Simulation summary

DFT (r2SCAN) gives HfRhPdSn (F4̄3m) a colour CIELAB (L*) of 71, a colour CIELAB (a*) of 0.00, a colour CIELAB (b*) of -5 and a colour CIELAB (C*) of 5. DFT (r2SCAN) predicts that MnRh₂S₄ (Fd3̄m) has an elastic constant (C11) of 152 GPa, an elastic constant (C12) of 79.4 GPa and an elastic constant (C44) of 45.7 GPa. DFT (r2SCAN) gives Ti2NbBi (P42/mmc) a net magnetic moment of 0.4 μB/atom. DFT (r2SCAN) gives Ti3Pt2Ga2 (C2/m) a net magnetic moment of 0.0 μB/atom. r²SCAN+rVV10 predicts that Tl₃Cu₂PdBr₈ (P3̄m1) has a nearest neighbours (Cu–Br) of 2.28 Å, a nearest neighbours (Pd–Br) of 2.59 Å and a nearest neighbours (Tl–Br) of 3.09 Å. r²SCAN+rVV10 predicts that CH₈BeF₄LiNO (P2₁/c) has a mean Bader charge (Li) of 0.91 e, a mean Bader charge (Be) of 1.78 e, a mean Bader charge (C) of 0.29 e, a mean Bader charge (O) of -1.28 e, a mean Bader charge (N) of -1.13 e and a mean Bader charge (H) of 0.37 e. DFT (r2SCAN) gives Hf₃SnB (Cmcm) a mean Bader charge (Hf) of 1.31 e, a mean Bader charge (Sn) of -1.62 e and a mean Bader charge (B) of -2.30 e. DFT (r2SCAN) gives Rh₃Pd₂Ga₃ (Immm) a colour CIELAB (L*) of 80, a colour CIELAB (a*) of 0.00, a colour CIELAB (b*) of 7 and a colour CIELAB (C*) of 7. DFT (r2SCAN) predicts that ScHf₃C₄ (P2/c) has a states at Fermi level with spin-orbit coupling of 0.28 per eV per atom and a cohesive energy with spin-orbit coupling of 7.49 eV/atom. DFT (r2SCAN) gives Ba₂MgZn₄Si₃ (P4̄m2) a nearest neighbours (Zn–Si) of 2.56 Å, a nearest neighbours (Mg–Zn) of 2.70 Å and a nearest neighbours (Ba–Si) of 3.35 Å. r²SCAN+U predicts that Mn₄(PO₄)₃ (Cc) has an energy above hull of 12 meV/atom and a density of 3.72 g/cm³. DFT (r2SCAN) gives BaBAsO₅ (P3₁21) a shear modulus of 44.3 GPa, a Young's modulus of 113 GPa, a Poisson ratio of 0.28, a density of 4.57 g/cm³, a hydrostatic bulk modulus of 82.7 GPa and a universal anisotropy index of 0.58. r²SCAN+rVV10 predicts that C₁₂H₁₂BN₈O₄PbRe (P1̄) has a shear modulus of 7.6 GPa, a Young's modulus of 19.6 GPa, a Poisson ratio of 0.29, a density of 2.88 g/cm³, a hydrostatic bulk modulus of 14.7 GPa and a universal anisotropy index of 1.1. MACE-MPA-0 (machine-learned potential) predicts that ReFeB₂ (Amm2) has a formation energy of -0.2 eV/atom. DFT (r2SCAN) gives the (010) surface plane of Mn₂CoIn (Imm2) (Mn₂CoIn-terminated, with Mn₂CoIn beneath) a surface energy of 1.4 J/m2. r²SCAN+rVV10 predicts that Cd4SbP3 (Pc) has a bulk modulus of 64 GPa. r²SCAN0 predicts that Fe3Al2Si4 (Cmcm) has a formation energy of 0.1 eV/atom. HSE06 with spin–orbit coupling gives electrons in HfCoAs (Pnma) a Seebeck coefficient at 900 K (doping 1e+18 per cm³) of -49 μV/K, a Seebeck coefficient at 900 K (doping 1e+19 per cm³) of -50 μV/K, a Seebeck coefficient at 900 K (doping 1e+20 per cm³) of -57 μV/K and a Seebeck coefficient at 900 K (doping 1e+21 per cm³) of -64 μV/K. DFT (r2SCAN) gives HfTiCu (I4mm) (+3% uniaxial strain along [100], other dimensions held) (remark: without LO-TO splitting) a highest zone-center phonon frequency of 239 cm-1. r²SCAN+rVV10 gives a-Hf₂₁.₇Mg₈.₃Ti₄.₃Si₁.₈O₆₃.₉ (remark: a learned potential made the glass) a mean Born charge (Hf) of 4.95 e, a mean Born charge (Mg) of 2.20 e, a mean Born charge (O) of -2.36 e, a mean Born charge (Si) of 3.37 e and a mean Born charge (Ti) of 4.52 e. r²SCAN+rVV10 gives Sr₂PtGa (R3m) a field gradient Vzz (Ga) of 11.4 ×10²¹ V/m², a field gradient's asymmetry (Ga) of 0.00, a quadrupole coupling size (Ga) of 47.3 MHz and a highest NQR line (Ga) of 23.6 MHz. r²SCAN+D4 predicts that Heusler Co₂TiGa has a formation energy of -0.5 eV/atom. As measured, it has a formation enthalpy of -0.5617 eV/atom (powder, 298 K, high-temperature direct synthesis calorimetry). r²SCAN with spin–orbit coupling predicts that mobile holes (h⁺) in InBF₄ (Pmn2₁) has a highest power factor over relaxation time (300 K) of 26 ×10¹⁰ W/(m K² s), a highest power factor over relaxation time (600 K) of 40 ×10¹⁰ W/(m K² s) and a highest power factor over relaxation time (900 K) of 43 ×10¹⁰ W/(m K² s). DFT (r2SCAN) predicts that CaYAgSn (F4̄3m) has a states at Fermi level with spin-orbit coupling of 0.38 per eV per atom. DFT-PBEsol gives ordered ZrTe₀.₂₅S₀.₇₅ (Pmm2) a density of states within about 0.4 eV of the Fermi level of 0.430 states/eV per atom, a shear modulus (Hill average) of 78.55 GPa, a Young's modulus (Hill average) of 197.0 GPa, a highest zone-centre vibration of the computed cell of 353.9 cm⁻¹, a Poisson's ratio (Hill average) of 0.254 and a longitudinal speed of sound in a polycrystal of 6.036 km/s. HSE06 with spin–orbit coupling gives electrons as charge carriers in ordered CdGeAs₁.₅P₀.₅ (C2) a highest power factor over relaxation time (with a coefficient of at least 100 microvolt per K, 600 K) of 2.5 ×10¹⁰ W/(m K² s). DFT (r2SCAN) gives MgFe₂Pt₉ (P4/mmm) a states at the Fermi level per eV per atom of its element (Fe 3d) of 0.36 and a states at the Fermi level per eV per atom of its element (Pt 5d) of 0.75. DFT (r2SCAN) gives a neutral O interstitial in Nb4NiInC2 (P-6m2) (32-atom cell, from the pure elements) a formation energy of -1.4 eV. r²SCAN+rVV10 gives monolayer GeS on VN(100) a unrelaxed work of separation of 0.883 J/m², a spacing of 2.61 Å, a work function of the contact of 3.77 eV and a change of vacuum level on adding the sheet of -0.0656 eV. hybrid DFT (HSE06) gives C₁₆H₁₀Cl₄O₆Zn (P1̄) a theoretical band gap of 4.3 eV. AK13 predicts that K2SrCdSb2 (P-4m2) (on the lattice of Rb2SrCdSb2) has a theoretical smallest direct gap of 1.665 eV. PBEsol+DMFT predicts that FePtNiCu (I4̄m2) has a theoretical band gap of 0.0 eV.